Task: estimate the PBE, from the optical spectrum result for the hafnium tantalum nitride Hf₂TaN₄ in Cmmm, no. 65 (wavelength: 633, thickness: 10).
Answer: intraband plasma frequency 4.57 eV

When VCeO3 (Pnma) is measured, the density is 6.69 g/cm³ (perovskite, from unit-cell volume).
Q: What does GGA-PBE give for orthorhombic VCeO₃?
A: The ρ is 6.62 g/cc, the energy above the convex hull of competing phases is -1 meV atom⁻¹, the atomization energy per atom is 6.69 eV per atom and the DOS at the Fermi level is 0.75 per eV per atom.

Q: What does HSE give for LiSiBO₄ in I4̄, no. 82?
A: The net magnetization is 0.0 Bohr magnetons per atom.

Measurements on MgGeN2 (Pna21) find a band gap of 4.28 eV (film, optical transmittance).
Q: What does GW (G0W0 from PBE) give for MgGeN₂ in R3̄m, no. 166?
A: The calculated minimum direct band gap is 4.132 eV.